First-principles data

hybrid DFT (HSE06) run on ordered Rb1.5K0.5O (P21/m) finished: calculated VBM–CBM gap = 3.10 eV
PBE+D3(BJ) run on mercuric fluoride (Fm-3m), uniaxial strain ∥ [111]: -2.4% finished: mean atomic volume = 14.6 A^3/atom; vs observed: unstrained HgF2 (Fm-3m): volume 14.17 Å³/atom (diffraction)
r2SCAN+rVV10 run on LaK2CsCl6 (Fm-3m) finished: occupied Cs p-band center = -5.31 eV
DFT (r2SCAN) run on Ni5Fe4Ge3 (P4/mmm) finished: density = 8.81 g/cm³, signed distance to the hull of all other phases (positive above) = 35 meV/atom, atomization energy per atom = 4.61 eV atom⁻¹, density of states at the Fermi energy = 0.42 per eV per atom
DFT-PBE run on InSc3Y3N7 (R3m), uniaxial strain ∥ [0001]: +1.5% (remark: doubtful) finished: hole eff. mass (directional harmonic avg.) = 0.426 m_0
DFT (r2SCAN) run on ScCN2F (Pmmm) finished: calculated VBM–CBM gap = 3.05 eV
the learned potential PET-MAD, at its own relaxed structure and not DFT's run on WTa2H2 (I4/mmm) finished: volume per atom (ML potential) = 11.34 A^3/atom, formation energy calculated with a machine-learned force field (MLFF) = -0.135 eV atom⁻¹, energy with respect to competing phases using a machine-learning interatomic potential = -1 meV/atom
DFT-PBEsol run on Pd2Ti (I4/mmm) finished: formation energy per atom = -0.64 eV atom⁻¹
DFT (r2SCAN) run on Ga4Co2Th3Ge3 (Cmmm) (remark: the magnetic order is undecided) finished: max. atomic moment = 0.21 μB, magnetization = 0.02 T, magnitude of the spin polarization at the Fermi level = 1 %, ferromagnetic stabilization energy relative to the lowest competing magnetic order = 0.5 meV per magnetic atom
DFT (r2SCAN) run on copper(I) sulfide (P4212) finished: total magnetic moment per atom = 0.00 μB per atom
r2SCANh run on CaSr3Sb2O9 (P-3m1) finished: formation energy per atom = -2.54 eV atom⁻¹
DFT (r2SCAN) run on InHg4Cu3Pd2 (P4/mmm) finished: density = 13.11 g/cm³, signed distance to the hull of all other phases (positive above) = 128 meV/atom, atomization energy per atom = 2.46 eV atom⁻¹, density of states at the Fermi energy = 0.31 per eV per atom
DFT (r2SCAN) run on Ca2ZnSn3 (P63/mmc) finished: mean atomic volume = 27.6 A^3/atom
r2SCAN+U+rVV10 run on VI3 (P63/mcm) (remark: the magnetic order is undecided) finished: max. atomic moment = 2.01 μB, magnetization = 0.00 T, ferromagnetic stabilization energy relative to the lowest competing magnetic order = -0.8 meV per magnetic atom; vs observed: VI3 (R-3): saturation moment per atom 0.3 μB (magnetization)
hybrid DFT (HSE06) run on lithium hexafluorotitanate (P-31m) finished: calculated minimum vertical gap between the valence and conduction bands = 6.98 eV
SevenNet-l3i5 (machine-learned potential) run on TiPbSr2O6 (P4mm) finished: lowest optical phonon frequency at Γ (imaginary shown as negative) = 54.96 1/cm